Simulation summary

formula, space group, experiment, theory, remark, result
Ag8SnSe6, Pmn21, band gap 0.83 eV (optical absorption edge), HSEsol, it relaxed far from the starting structure, calculated min. direct gap 0.72 eV
K₂UBr₄Cl₂, C2/m, -, hybrid DFT (HSE06), -, calculated min. direct gap 3.07 eV
FeAs2O6, C2/m, -, GW (G0W0@r2SCAN), -, calculated min. direct gap 2.13 eV; calculated band gap including spin-orbit coupling 2.13 eV; quasi-particle pole strength at the valence band top 0.67; QP weight at the CBM 0.81
C₉H₁₆BF₄FeN₅O₃, Cc, -, r2SCAN+rVV10, -, calculated min. direct gap 1.65 eV